Simulation summary

tetragonal Y2IrRh (P4/mmm, No. 123), neutral Y_Ir center, cell size N_atoms = 32
functional: optB88-vdW
DOS near EF (about ±0.4 eV): 0.522 states/eV per atom

tetragonal BaSrS2 (P4/nmm, No. 129)
functional: r²SCAN+rVV10
shortest Sr–S distance: 2.97 Å
shortest Ba–S distance: 3.11 Å

B11 ZrAg(101) slab, top layer Zr, then Ag
functional: r2SCAN
half the trace of the surface stress tensor (tensile positive): 1.9 N/m

Ni3Te2 (Cmcm)
functional: PET-OMat-S (machine-learned potential)
volume per atom: 17 Å³ per atom
experiment: Ni3Te2 (P21/m): volume = 17.41 Å³/atom (diffraction)

triclinic VN3S2Cl2 (P-1, No. 2)
functional: r²SCAN+rVV10 shifted to the HSE06 gap
refractive index in the long-wavelength limit: 2.37
electronic dielectric constant: 5.64
refractive index at 589 nm: 2.51
Δn(λ → ∞): 0.590
589 nm birefringence: 0.979
direct absorption edge (α = 1 μm⁻¹): 1.81 eV

tetragonal Cs3Nb2OCl10 (I4/mmm, No. 139)
functional: r²SCAN+rVV10
abs(CQ) for O: 0.183 MHz
maximum oxygen nuclear quadrupole resonance (NQR) frequency: 0.053 MHz

trigonal RbPtO6Br (P312, No. 149)
functional: SevenNet-0 (machine-learned potential)
minimum optical phonon frequency ω_min at the Γ point (imaginary modes negative): 60.43 cm⁻¹

orthorhombic RaSbO2Cl (Cmcm, No. 63)
functional: r2SCAN
distance to the convex hull: 0.0 meV per atom
atomization energy per atom: 4.47 eV/atom
density: 6.14 g/cc
energy of formation including the spin-orbit interaction: -2.261 eV/atom

orthorhombic Mg2FePt5 (Pbam, No. 55)
functional: r2SCAN
volume per atom: 15 Å³ per atom

monoclinic calcium tungstate (P2/c, No. 13), ε_biax = +1.6% in the (100) plane, all other strains zero
functional: PBEsol
minimum optical phonon frequency ω_min at the Γ point (imaginary modes negative): 67.59 cm⁻¹
mean clamped-ion dielectric constant: 4.168
long-wavelength index of refraction (isotropic average): 2.042
experiment: unstrained CaWO4 (I41/a): electronic permittivity = 3.5 (single crystal, along c), refractive index = 1.92 (at 430 nm)

Na5AgGe2S7 (C2/c)
functional: r2SCAN
per-atom electron population of the occupied Ag(4d) states: 9.9
occupied Ag 4d band center relative to the valence band maximum: -2.79 eV
per-atom electron population of the occupied Ge(4s) states: 1.2
occupied Ge 4s band center relative to the valence band maximum: -10.17 eV
per-atom electron population of the occupied Ge(4p) states: 2.2
per-atom electron population of the occupied S(3p) states: 4.9

trigonal InGa3PSb3 (P3m1, No. 156), uniaxial [1-100] strain of -1%
functional: PET-OMAD-S (machine-learned potential)
minimum optical phonon frequency ω_min at the Γ point (imaginary modes negative): 28.47 cm⁻¹

triclinic Ca3V2Si3O12 (P-1, No. 2)
functional: r²SCAN+U
rms atomic displacement of calcium per Cartesian direction at 0 K: 0.046 Å
rms atomic displacement of vanadium per Cartesian direction at 0 K: 0.036 Å
rms atomic displacement of silicon per Cartesian direction at 0 K: 0.039 Å
rms atomic displacement of oxygen per Cartesian direction at 0 K: 0.052 Å

Ba2Mg4Sn3Ge (P-4m2)
functional: r2SCAN
abs(CQ) for Ge: 80.5 MHz
maximum germanium nuclear quadrupole resonance (NQR) frequency: 13.4 MHz

rhombohedral ZnAlSbTe(11-20) slab (R3m, No. 160), 4.3 Å slab
functional: HSE06
calculated E_gap: 2.5 eV

trigonal LaAlSi2(01-12) slab (P-3m1, No. 164)
functional: r2SCAN
surface formation energy: 0.8 J/m²

orthorhombic MgCd3O4 (Cmmm, No. 65)
functional: r²SCAN with spin–orbit coupling
r²SCAN bandgap including SOC: 0.50 eV

tetragonal TaNi (P4/nmm, No. 129)
functional: PBEsol
bulk modulus B: 230 GPa

GeSe(001) grown on AlSb(110)
functional: r²SCAN+rVV10
ideal work of separation (W_sep): 0.45 J/m²
shortest nearest-neighbor distance across the interface: 2.53 Å
interfacial dipole shift: -0.29 eV

A-lanthanum oxide, Pd_La center
functional: HSE06
remark: further charges may be stable
E(-1/-3) - E_VBM: 3.24 eV
E_CBM - E(-1/-3): 2.03 eV

monoclinic MnNb2S6 (C2/m, No. 12), 600 K
functional: r²SCAN+rVV10
median mean free path (MFP) of heat-conducting phonons: 39 nm
median heat-carrier speed: 3.1 km/s
κ-weighted median phonon relaxation time: 11 ps

tetragonal SrAgZn2F8 (I-4, No. 82)
functional: r²SCAN shifted to the HSE06 gap
refractive index perpendicular to the c axis at 589 nm: 1.83
refractive index nc at 589 nm: 1.71

monoclinic Hf2SiGe3N8 (C2/m, No. 12)
functional: HSE12s+SOC
remark: doubtful: it includes the strain energy of another functional's geometry
Si3Ge3N8–Hf3Ge3N8 mixing energy (R-3m endmembers as reference): 118.6 meV per atom

rhombohedral ZnIrF6(01-12) slab (R-3, No. 148), top layer F, then 2 F
functional: r2SCAN
perpendicular relaxation of the outermost fluorine atoms away from the slab's central plane: 0.07 Å

orthorhombic Hg3CdSe4 (Pmn21, No. 31), Se_i center
functional: the study of a defect (r²SCAN, against HSE06's band edges)
energy of formation of the defect with the Fermi energy at the gap centre, in the growth limit that favours it: 0.59 eV
interstitial formation energy at mid-gap (elemental reference): 0.59 eV

tetragonal AgMg2InS4 (I-42m, No. 121), H_i center, in the growth environment that most promotes this defect
functional: r²SCAN with HSE06 band edges
energy of defect formation with the Fermi level at the gap centre: 1.29 eV

TeSe2 (R-3m), sheet, 1 layer
functional: HSE06+D3
cleavage energy: 0.2 J/m²

orthorhombic LiCu2O2 (Pnma, No. 62)
functional: r²SCAN+U
largest sphere-integrated spin magnetisation: 0.64 μB
ΔE (lowest non-altermagnetic order minus lowest altermagnetic order): -4.1 meV per magnetic atom
experiment: ordered moment = 0.85 μB (orthorhombic, for Cu, NMR and neutron diffraction)

cubic CsSnBO3 (P213, No. 198)
functional: r2SCAN
shear modulus G: 6.7 GPa
E-modulus: 18.3 GPa
Poisson's coefficient ν: 0.37
density: 4.06 g/cc
incompressibility K: 23.7 GPa
universal elastic anisotropy (AU): 0.50

orthorhombic Ag3ZnGa2 (Pmmn, No. 59)
functional: r2SCAN
volume per atom: 17 Å³ per atom

Mn(H2PO2)2 (R-3)
functional: r2SCAN
net magnetic moment μ: 0.0 μ_B/atom

monoclinic ReBr2Cl2 (C2/m, No. 12)
functional: r²SCAN+rVV10
me* (3° from a*): 1.7 m_e
effective mass of electrons at an angle of 3° to the crystallographic c axis: 1.9 m_e
electron effective mass along the b axis: 8.9 m_e